compound & symmetry & system & theory & remark & result & lab value \\
\hline
12H-Ba$_6$Na$_2$O$_{17}$Ru$_2$V$_2$ & - & - & r²SCAN & - & V/N 15.2 Å³ per atom & volume = 15.14 Å³/atom (diffraction) \\
Fe$_2$Ga$_4$GeZn & Pnnm, #58 & - & r²SCAN & - & V/N 15.5 Å³ per atom & - \\
MnFe15 & Pm-3m & - & r²SCAN & - & stiffness matrix element C$_{11}$ 215 GPa; stiffness matrix element C$_{12}$ 137 GPa; stiffness matrix element C$_{44}$ 108 GPa & - \\
Pt$_2$Si$_4$Zr$_3$ & C2/m, #12 & +1.5% biaxial strain in the (010) plane, other dimensions held & LDA & - & DOS near E$_F$ (about ±0.2 eV) 0.311 states/eV per atom & - \\
K3(AsF6)Cl2 & C2/m & - & r²SCAN & - & convex hull distance ΔE$_{hull}$ 59 meV/atom; cohesive energy (E$_{coh}$) 3.56 eV/atom; density 2.42 g/cm^3 & - \\
Ag4OBrI & No. 107 & - & GGA-PBEsol & without LO-TO splitting & highest phonon wavenumber at q = 0 (without LO–TO splitting) 442 cm⁻¹ & - \\
Ga$_4$La$_2$PdZn$_3$ & P-4m2, #115 & - & r²SCAN & - & colour parameter L* 81; a* 0.00; CIELAB b* (+ yellow, − blue) 4; CIE 1976 a,b chroma 4 & - \\
monoclinic O$_2$Zr & P2$_1$/c, #14 & Mg–H defect pair ($\mathrm{Mg_{Zr}}$–$\mathrm{H_{i}}$) & HSE & the host may rearrange around Mg_Zr–H_i(+1) & metastable trap level E$_t$ − E$_v$ (+/0) 1.48 eV; metastable trap depth E$_c$ − E$_t$ (+/0) 3.72 eV & - \\